Formula, Symmetry, Method, Result, expt.
Pd(AsF6)2, P-1, r2SCAN+rVV10, C11 67.4 GPa; C12 10.7 GPa; C13 12.6 GPa; C22 22.7 GPa; C23 17.7 GPa; C33 38.4 GPa, -
Ca3Ni, Pnma, r²SCAN, C44 12.7 GPa; C55 13.8 GPa; C66 9.7 GPa, -
Pr₂Ni₂Sn, #71, r²SCAN, C44 18.8 GPa; C55 33.5 GPa; C66 39.8 GPa, -
Ba₂LaAlS₅, #36, r2SCAN+rVV10 and r2SCAN, C11 96.8 GPa; C12 30.5 GPa; C13 33.7 GPa; C22 55.6 GPa; C23 34.4 GPa; C33 59.1 GPa, -
La₄Al₆O₁₅, #15, r²SCAN, C11 148 GPa; C12 64.9 GPa; C13 85.0 GPa; C22 135 GPa; C23 60.1 GPa; C33 114 GPa, -
BaAg₂AsSe₄, #23, r2SCAN+rVV10, C11 74.3 GPa; C12 40.1 GPa; C13 30.3 GPa; C22 52.4 GPa; C23 25.0 GPa; C33 48.2 GPa, -
BaPtZn₂Sn, #107, r²SCAN, C11 114 GPa; C12 26.0 GPa; C13 59.2 GPa; C33 99.7 GPa; C44 25.7 GPa; C66 12.9 GPa, -
hexagonal GeSb₄Te₇, #164, r2SCAN+rVV10, C11 82.1 GPa; C12 19.2 GPa; C13 20.0 GPa; C33 37.9 GPa; C44 23.8 GPa; C14 11.7 GPa, -
Ge₃Si, #115, r²SCAN, C11 165 GPa; C12 20.7 GPa; C13 48.1 GPa; C33 137 GPa; C44 72.0 GPa; C66 44.9 GPa, -
LaRhAl4, Pmma, r²SCAN, C11 154 GPa; C12 66.1 GPa; C13 54.2 GPa; C22 188 GPa; C23 54.9 GPa; C33 157 GPa, -
Ta₂Nb, #164, r²SCAN, C11 269 GPa; C12 158 GPa; C13 153 GPa; C33 275 GPa; C44 58.4 GPa; C14 1.4 GPa, -
2H-SnS₂, -, r2SCAN+rVV10, C11 135 GPa; C12 35.9 GPa; C13 11.4 GPa; C33 28.3 GPa; C44 9.1 GPa; C14 -1.0 GPa, "C33 39 GPa (2H (also labelled 1T), trigonal berndtite, single crystal, 295 K, rho*v_L^2 from time-domain Brillouin scattering velocity)"
Sc₃NiIr₂Al₃, #189, r²SCAN, C11 164 GPa; C12 125 GPa; C13 128 GPa; C33 150 GPa; C44 71.0 GPa, -
Mg2ZnF6, Pnnm, r²SCAN, C11 70.5 GPa; C12 42.9 GPa; C13 55.3 GPa; C22 169 GPa; C23 54.5 GPa; C33 146 GPa, -
CoAl₂TeO₈, #65, r2SCAN+U, C11 617 GPa; C12 36.1 GPa; C13 111 GPa; C22 353 GPa; C23 155 GPa; C33 525 GPa, -
PdAuTe₄, #10, r2SCAN+rVV10, C46 14.0 GPa, -